## Mg3CdTe4 in P-43m
r2SCAN+rVV10 results
average atomic volume at 300 K: 33.86 Å3/atom
density at 300 K: 4.26 g/cm^3
bulk modulus K_0 in the static approximation: 40 GPa
bulk modulus of elasticity at 0 K: 39 GPa
bulk modulus of elasticity at 300 K: 39 GPa
Cp at 300 K: 189.6 J/(mol K)

## zinc aluminum selenide ZnAl2Se4 in I-4
DFT-r2SCAN results
average atomic volume at 300 K: 24.40 Å3/atom
density at 300 K: 4.23 g/cm^3
bulk modulus K_0 in the static approximation: 45 GPa
bulk modulus of elasticity at 0 K: 44 GPa
bulk modulus of elasticity at 300 K: 43 GPa
Cp at 300 K: 160.3 J/(mol K)
measured: volume = 23.58 Å³/atom (diffraction), density = 4.37 g/cm³ (chalcopyrite type), bulk modulus = 43.7 GPa (defect chalcopyrite, second-order Birch-Murnaghan fit, high-pressure X-ray diffraction)

## Ti2GaC MAX phase in P63/mmc
DFT-r2SCAN results
average atomic volume at 300 K: 13.74 Å3/atom
density at 300 K: 5.36 g/cm^3
bulk modulus K_0 in the static approximation: 150 GPa
bulk modulus of elasticity at 0 K: 147 GPa
bulk modulus of elasticity at 300 K: 145 GPa
Cp at 300 K: 81.2 J/(mol K)

## yttrium molybdenum oxide Y2Mo2O7 in I4_1/a
r2SCAN+U results
average atomic volume at 300 K: 12.56 Å3/atom
density at 300 K: 5.79 g/cm^3
bulk modulus K_0 in the static approximation: 195 GPa
bulk modulus of elasticity at 0 K: 190 GPa
bulk modulus of elasticity at 300 K: 187 GPa
Cp at 300 K: 219 J/(mol K)
measured: Y2Mo2O7 (Fd-3m): volume = 12.17 Å³/atom (diffraction)